HSE06 hybrid DFT run on Ga₂GeS (space group I4̄2d), (001) facet, terminated by half a layer of Ga over GeS, from the bulk band edges finished: surface ionization potential (IP) = 5.09 eV
r2SCAN+SOC run on Cs2CdFe(CN)6 (space group Fm-3m), electrons finished: S (600 K, doping 1e+18 cm⁻³) = -801 uV/K, S (600 K, doping 1e+19 cm⁻³) = -602 uV/K, S (600 K, doping 1e+20 cm⁻³) = -404 uV/K, S (600 K, doping 1e+21 cm⁻³) = -208 uV/K
r2SCAN meta-GGA run on chalcopyrite copper gallium disulfide finished: elastic shear modulus = 39.4 GPa, E-modulus = 103 GPa, Poisson's ratio ν = 0.30, theoretical density = 4.41 g cm⁻³, bulk modulus B = 85.8 GPa, A^U = 0.83 [measured: density 4.35 g/cm³ (chalcopyrite), bulk modulus 97 GPa]
r2SCAN meta-GGA run on Sc₃RhPtGa₃Ge (space group P6̄) finished: real part of the dielectric function at 633 nm = 4.4, imaginary part of the dielectric constant at a wavelength of 633 nm = 22
r2SCAN and r2SCAN+rVV10 run on 1T-SnSeS finished: electronic contribution to the dielectric constant = 7.90, lattice contribution to the permittivity ε_latt = 6.99, index of refraction = 2.81, Δn = 0.473, normal-incidence reflectance below the band gap = 0.226, clamped-ion polarisability = 12.3 Å³ per formula unit
r2SCAN+rVV10 run on Ta₂C(101̄0)/rhombohedral Ga₂O₃(101̄1) finished: shortest interatomic distance across the interface = 1.96 Å, interface dipole Δ = -0.46 eV
r2SCAN meta-GGA run on BaSrZn₂Ga₂ (space group P3̄m1) finished: average volume per atom = 26.8 A^3/atom
r2SCAN+U run on Sr₂CrNpO₆ (space group I4/m) finished: ab-plane hole mass = 32 mₑ, hole effective mass along c = 15 mₑ
r2SCAN meta-GGA run on ZrRuAl (space group Cmcm) finished: imaginary dielectric function ε_2 (interband only) at 0.5 eV = 61, imaginary dielectric function ε_2 (interband only) at 0.75 eV = 31, imaginary dielectric function ε_2 (interband only) at 1 eV = 21, imaginary dielectric function ε_2 (interband only) at 1.25 eV = 17, imaginary dielectric function ε_2 (interband only) at 1.5 eV = 17, imaginary dielectric function ε_2 (interband only) at 2 eV = 18
r2SCAN+U shifted to the HSE06 gap run on CaVSiO5 (space group C2/c) finished: RI (589 nm, ⊥ bc plane) = 1.94, n (E ∥ b, λ = 589 nm) = 1.96, refractive index for 589 nm light polarised parallel to the c-axis = 2.32
r2SCAN+SOC run on In₃AlF₆ (space group Fmmm) (remark: The undoped crystal's own electrons and holes change the coefficient by 10 μV/K or more up to 10¹⁸ per cm³ at 900 K, and the second set's often at heavier doping and lower temperature too. Those values hang on the gap, and on giving electrons and holes the same relaxation time. r2SCAN usually makes a gap too narrow. HSE06 gives these bands a gap of 1.75 eV) finished: S (undoped, τ ∝ 1/DOS, 900 K) = -188 uV/K
r2SCAN meta-GGA run on TaMn3Ni12 (space group P4/mmm) finished: enthalpy of formation = -0.23 eV atom⁻¹
r2SCAN meta-GGA run on strontium orthogermanate (space group Pna2₁), at 300 K finished: median heat-carrier MFP = 17 nm, median group velocity v_g of the heat carriers = 2.7 km s⁻¹, median lifetime of heat-carrying phonons = 6.1 ps
optB88-vdW run on KLiNb2O6 (space group R3) finished: VRH shear modulus G = 26.69 GPa, Hill Young's modulus E_H = 67.53 GPa, max. Γ phonon freq. (computed cell) = 767.7 1/cm, polycrystalline Poisson's ratio ν (Hill average) = 0.265, polycrystalline longitudinal sound velocity = 4.771 km s⁻¹, speed of sound (shear waves, polycrystal) = 2.698 km s⁻¹
r2SCAN+SOC run on Zn₂GaPN₄ (space group I4̄), electrons finished: S (600 K, doping 1e+18 cm⁻³) = -429 uV/K, S (600 K, doping 1e+19 cm⁻³) = -237 uV/K, S (600 K, doping 1e+20 cm⁻³) = -84 uV/K
r2SCAN meta-GGA run on CuCm₃SnS₇ (space group P6₃) finished: total magnetic moment = 7 μB per formula unit, magnetic polarization J = 0.31 T